* zinc-blende boron arsenide, +2.4% biaxial strain in the (110) plane: PBE0@PBE calculated minimum direct band gap 4.233 eV; vs experiment: unstrained BAs (zinc blende, F-43m): smallest direct gap = 4.12 eV (300 K, spectroscopic ellipsometry)
* Ge3Si in P-4m2, +4.5% uniaxial strain along [001]: r²SCAN calculated energy band gap 0.21 eV
* GePtZr in F$\bar{4}$3m, no. 216, +2% biaxial strain in the (111) plane, other dimensions held: GGA-PBE strain-induced change in total energy 15.17 meV atom⁻¹, average in-plane normal stress (+ tensile, − compressive) 6.099 GPa
* AlGaN$_3$Sc in P3m1, no. 156: GGA-PBEsol elastic tensor component C$_{13}$ 93.89 GPa, elastic tensor component C$_{33}$ 504.9 GPa, elastic tensor component C$_{44}$ 118.4 GPa, Poisson's ratio ν$_H$ in the Hill approximation 0.244, longitudinal sound speed in the polycrystalline material 8.946 km/s, v$_t$ (polycrystal) 5.203 km/s
* Ga$_5$PdSr$_3$ in P$\bar{6}$2m, no. 189: r²SCAN net spin moment 0.00 μB per atom
* MgZnSe2 in R-3m: GW (G0W0@PBEsol) calculated minimum direct band gap 1.537 eV
* thallium(I) orthoborate in P6$_3$/m, no. 176: r2SCAN+rVV10 theoretical density 8.26 g/cm³, decomposition energy (negative if stable) -38 meV atom⁻¹, crystal binding energy relative to isolated atoms 4.59 eV/atom
* Nb$_2$Se$_4$Sr in Pmn2$_1$, no. 31: a switching path (energies and Berry phases in r2SCAN+rVV10) intrinsic coercive field 46.4 MV/cm
* MnNaP in P4/nmm, no. 129: a test of r2SCAN's magnetic order (no splitting calculated) average altermagnetic spin splitting (HSE06) 0.000 eV
* Al$_3$Rh$_3$RuZn in R$\bar{3}$m, no. 166: r²SCAN theoretical density 8.74 g/cm³, crystal binding energy relative to isolated atoms 5.26 eV/atom, total DOS at the Fermi energy 0.299 per eV per atom
* CdZnS2 in P63mc: HSE06@PBE calculated energy band gap 2.43 eV
* CdO$_6$TeTi in P312, no. 149: HSE calculated minimum direct band gap 4.18 eV